| crystal | symmetry | system | method | remark | average volume per atom [Å³ per atom] | experimental value |
|---|---|---|---|---|---|---|
| Rb₂Li₂MgZnSe₄ | C222 | - | r²SCAN+D3(BJ)-ATM | - | 24.7 | - |
| LaSc₂In₃ | P4/mmm | - | r²SCAN+SOC | - | 25.0 | - |
| Ba₂GaVO₆ | Fm3̄m | - | GGA-PBEsol | - | 12.1 | - |
| Sr6P3N | R-3 | - | r²SCAN+rVV10 | - | 31.2 | - |
| Ba₂Pt₂Ag | Immm | - | r²SCAN | - | 26.4 | - |
| Heusler Fe₂MnSi | - | - | r²SCAN | - | 10.8 | volume = 10.92 Å³/atom (diffraction) |
| InAl₃N₄ | Amm2 | - | GGA-PBEsol | - | 11.6 | - |
| MoPt₅Cu₄ | P4/mmm | -2% (001) biaxial strain | r²SCAN | - | 13.7 | - |
| Pd₁₂CuGa₃ | P4/mmm | - | r²SCAN | - | 14.5 | - |
| CaO2 | C2/c | - | GGA-PBEsol | - | 12.2 | - |
| AgAlGeS₄ | I4̄ | - | GGA-PBEsol | - | 21.3 | - |
| CH₇ClCuN₂O₆ | Pnma | - | r²SCAN+U+rVV10 | - | 9.5 | volume = 10.00 Å³/atom (150 K, diffraction) |
| Ge₂MgSSe₂ | P3̄m1 | - | B1WC | - | 20.4 | - |
| SrCaTi₂F₁₂ | R3̄m | - | r²SCAN+D3(BJ)-ATM | - | 12.3 | - |
| monoclinic silver orthovanadate | - | - | HSEsol | - | 14.3 | volume = 14.55 Å³/atom (153 K, diffraction) |
| ScHfSb | P4/nmm | - | r²SCAN | - | 22.9 | - |
| LaCo₁₂B₆ | R3̄m | - | GGA-PBEsol | - | 9.7 | - |
| CdAs2 | I4122 | +0.8% uniaxial strain along [001] | LDA | - | 23.9 | - |
| MgIrAl | P6̄2m | - | r²SCAN | - | 16.2 | - |
| P2Se5 | P21/c | - | RPBE | it relaxed far from the starting structure | 52.2 | volume = 26.97 Å³/atom (295 K, diffraction) |
| Ce4PuS10 | I4/m | - | r²SCAN | - | 23.3 | - |
| Na3Ba2USe6 | C2/m | - | r²SCAN+rVV10 | - | 29.4 | - |
| CoF2 | P42/mnm | - | PBE+D3 | D3 may have made this false | 11.8 | volume = 11.68 Å³/atom (diffraction) |
| NbVC2 | Pmmm | 3 + 3 superlattice | HSE | - | 9.9 | - |
| C₁₇H₁₆N₂S | P1̄ | - | r²SCAN+rVV10 | - | 9.7 | - |
| Fr₂NaTlF₆ | Fm3̄m | - | r²SCAN | - | 18.9 | - |
| NaCaP3O9 | P-1 | - | r²SCAN+rVV10 | - | 12.2 | - |
| chromium monoxide | Pmmn | - | r²SCAN+U | - | 11.7 | - |
| NaEu₄S₅ | I4/m | - | r²SCAN+rVV10 | - | 24.6 | - |
| SrZn2P2 | P-3m1 | - | HSE | - | 20.7 | - |
| gold trichloride | P2₁/c | - | MS2 | - | 29.6 | volume = 26.81 Å³/atom (diffraction) |
| ZrTiS4 | C2/m | - | r²SCAN+rVV10 | - | 21.1 | - |